Computed values

With r²SCAN+U, we obtain for kröhnkite-type Na<sub>2</sub>Mn(SO<sub>4</sub>)<sub>2</sub>·2H<sub>2</sub>O a calculated direct band gap of 4.89 eV.
With HSE, we obtain for Rb3La3PuS8 in R-3m a calculated direct band gap of 2.14 eV.
With r²SCAN, we obtain for Ba<sub>3</sub>GdIrO<sub>6</sub> in R-3c a calculated direct band gap of 2.31 eV and a calculated band gap with SOC of 2.05 eV.
With HSE, we obtain for Ga<sub>4</sub>SnSb<sub>2</sub>Se in I-42m a calculated direct band gap of 0.45 eV and a calculated band gap with SOC of 0.31 eV.
With HSE, we obtain for Li<sub>2</sub>LaIrH<sub>8</sub> in P-3 a calculated direct band gap of 3.44 eV, a calculated band gap with SOC of 2.98 eV and a calculated SOC-corrected minimum direct gap of 3.36 eV.
Calculations on FeBPO4(OH)2 in P3221 with HSE yield a calculated direct band gap of 4.02 eV.
With HSE, we obtain for CuBe<sub>2</sub>GaS<sub>4</sub> in I-42m a calculated direct band gap of 3.56 eV and a calculated band gap with SOC of 3.38 eV.
With HSE, we obtain for GdSiBO<sub>5</sub> in P3<sub>1</sub> a calculated direct band gap of 7.16 eV.
With HSE, we obtain for K3Cu2MgCl9 in P-3m1 a calculated direct band gap of 1.07 eV.
With HSE, we obtain for Bi<sub>2</sub>O<sub>2</sub>(TeO<sub>3</sub>) in Cmce a calculated direct band gap of 2.96 eV and a calculated band gap with SOC of 2.90 eV. Experimentally, Bi2O2(TeO3) (Aem2) has a band gap of 3.21 eV.
With r²SCAN+rVV10, we obtain for MoTcBr7 in P-1 a calculated direct band gap of 0.37 eV.
Calculations on C26H36NiO4P2 in P-1 with r²SCAN+rVV10 yield a calculated direct band gap of 2.15 eV.
Calculations on SrCrReO6 in P312 with r²SCAN+U yield a calculated direct band gap of 1.44 eV and a calculated band gap with SOC of 1.34 eV.
Calculations on B<sub>2</sub>AsP in P-42c with HSE yield a calculated direct band gap of 1.93 eV, a calculated band gap with SOC of 1.79 eV, a density ρ of 4.22 g cm⁻³ and a formation energy with respect to competing phases of 22 meV per atom.
Calculations on Sr<sub>3</sub>CaPa<sub>2</sub>P<sub>6</sub> in C2/m with HSE yield a calculated direct band gap of 1.62 eV, a calculated band gap with SOC of 1.45 eV and a calculated SOC-corrected minimum direct gap of 1.59 eV.
Calculations on Li<sub>4</sub>PuO<sub>5</sub> in I4/m with HSE yield a calculated direct band gap of 2.87 eV.